wurtz-stannite Li2CdSiS4 by r2SCAN, static, by perturbation theory -> static powder d_eff 3.69 pm/V, largest zero-frequency second-harmonic coefficient d for co-polarized fields 6.98 pm/V
trigonal ZrSiC2 in P3m1, trigonal by PBEsol -> Debye temperature Θ_D from the average sound velocity 481.2 K
AuPd2InSn2 in P-3m1 by PET-MAD-S 1.6 (machine-learned potential) -> lowest Γ-point phonon frequency excluding acoustic modes (imaginary reported as negative) 38.31 cm⁻¹
trigonal InAl2N3 in P3m1, trigonal by r2SCAN+SOC -> effective mass of electrons 0.23 m_0
TiP-type ZrAs in P63/mmc by PBEsol -> atomic volume 20 A^3/atom; vs expt.: volume 20.16 Å³/atom (diffraction)
rhombohedral CaLuB6C6 in R3m, rhombohedral by PBEsol -> D_calc 4.367 g/cc, mean NN distance 1.653 Å, a-axis lattice constant 7.349 Å, c lattice constant 8.585 Å, mean distance d_avg of the 6 nearest atoms from the Ca site 2.477 Å
hexagonal Rh3PbB2 in P6/mmm, hexagonal by r2SCAN+rVV10 -> calculated band gap 0.0 eV
CoTe in P63/mmc by PBEsol -> net spin moment 0.0 Bohr magnetons per atom